Simulation summary

Fe5B2Si (I4/mcm), +0.8% uniaxial strain along [100]; DFT (PBEsol); calculated band gap: 0.00 eV [experiment: unstrained Fe5B2Si (I4/mcm): band gap 0 eV (metallic, no gap)]
KAg3CdC6N6 (P312), neutral C vacancy, 34-atom cell; HSE06 hybrid DFT; calculated widest gap near the Fermi level: 3.120 eV; calculated gap between filled and empty levels: 3.120 eV; net spin moment of the cell: 2 μB; largest spin moment on one atom: 1.532 μB